Computed values

Crystal, Space group, Case, Theory, Remark, Highest-frequency Γ mode without LO–TO splitting [cm⁻¹], measured
Sr6SeS5, "C2/m, #12", -, r2SCAN+rVV10, without LO-TO splitting, 244, -
InB3As2Sb2, P-4m2, on the lattice of InB3P2Sb2, r²SCAN, without LO-TO splitting, 657, -
CoSnO2, "P6_3/mmc, #194", at the lattice parameters of CrSnO2, PET-OMat-S (machine-learned potential), without LO-TO splitting, 475, -
Fe5Co2Ni, "Cmm2, #35", -, PET-OMat-S (machine-learned potential), without LO-TO splitting, 295, -
TlPO4, I-4, -, GGA-PBEsol, without LO-TO splitting, 979, -
Cs3F2Br, "P-3m1, #164", -, r²SCAN, without LO-TO splitting, 199, -
SiB4Se4, "I-4, #82", -, HSEsol, without LO-TO splitting, 755, -
AgBiZrS4, Imma, -, r²SCAN, without LO-TO splitting, 334, -
TiS, P63/mmc, -, r²SCAN, without LO-TO splitting, 347, -
Sc2InGaO6, "P-3m1, #164", -, r2SCAN+D3(BJ), without LO-TO splitting, 670, -
CaMg5As4, "P-3m1, #164", -3% equibiaxial strain in (10-10), MACE-MPA-0 (machine-learned potential), without LO-TO splitting, 274, -
Cd2SnSiAs4, I-42m, +1.2% uniaxial strain along [100], r²SCAN, without LO-TO splitting, 388, -
B2AsSb, "P-4m2, #115", strained +3% in shear between [100] and [001], GGA-PBEsol, without LO-TO splitting, 677, -
ScHf2As, "Cmcm, #63", -, HSE, without LO-TO splitting, 235, -
Fe3Al5, "P4/mmm, #123", -, GGA-PBEsol, without LO-TO splitting, 441, -
alpha-Li3AlH6, -, -, r²SCAN, without LO-TO splitting, 1665, highest zone-centre phonon = 1604 cm⁻¹ (Raman)
RbCrS2, "R3m, #160", -2% equibiaxial strain in (10-10), PBEsol0, without LO-TO splitting, 363, -
Ag3CrO4Cl, P4/nmm, -, r²SCAN, has imaginary modes; without LO-TO splitting, 869, -
CsAu2PSe4, "I222, #23", 1.5 GPa, HSE, without LO-TO splitting, 449, -
Mn2Co21B6, "Fm-3m, #225", -, r²SCAN, without LO-TO splitting, 568, -
ScTiFe4, "F-43m, #216", -, GGA-PBEsol, doubtful; without LO-TO splitting, 385, -
Ti2Ru3Ni2Al3, P4mm, -, PET-OMat-S (machine-learned potential), without LO-TO splitting, 391, -
In3PSb2, P3m1, -, LDA, without LO-TO splitting, 301, -
MnAl2AsO8, "Cmmm, #65", -, r2SCAN+U, without LO-TO splitting, 807, -
CoN, F-43m, -1.5% uniaxial strain along [110], r²SCAN, without LO-TO splitting, 649, -
Ag4CdSi2S7, Cc, -, r²SCAN, without LO-TO splitting, 567, -
MnPdAl2, P4/mmm, -, PET-OMat-S (machine-learned potential), without LO-TO splitting, 308, -
SrZrAg2, "P4/mmm, #123", -, GGA-PBEsol, without LO-TO splitting, 143, -
Mg4Ag3Ge, "R-3m, #166", -, SevenNet-l3i5 (machine-learned potential), without LO-TO splitting, 211, -
Ba3Ti2VO9, "C2/m, #12", -, r2SCAN+U, has imaginary modes; without LO-TO splitting, 742, -
SrAgBi, "P6_3/mmc, #194", -, r2SCAN+rVV10, has imaginary modes; without LO-TO splitting, 142, -
Hf4C2SbAs, "P-6m2, #187", -, PET-MAD-S 1.6 (machine-learned potential), without LO-TO splitting, 535, -